First-principles data

HSE06 predicts that interstitial O in La2MgPtO6 in P21/c (remark: further charges may be stable) has a trap level Et − Ev (0/−2) of 2.32 eV and a trap depth Ec − Et (0/−2) of 1.58 eV. r²SCAN gives AgAuZn in P63/mmc an elastic constant C11 of 172 GPa, an elastic constant C12 of 123 GPa, an elastic constant C13 of 79.1 GPa, an elastic constant C33 of 170 GPa and an elastic constant C44 of 20.9 GPa. MS2 predicts that β-cristobalite SiO₂ in I4̄2d has a calculated minimum vertical band gap of 6.220 eV. In the lab, SiO2 (P42/mnm) shows an optical gap of 8.75 eV (single crystal, 290 K, optical absorption threshold). r²SCAN+rVV10 predicts that Li₃Y₂ScTe₆ in C2/m has an average volume per atom of 27.6 Å³ per atom.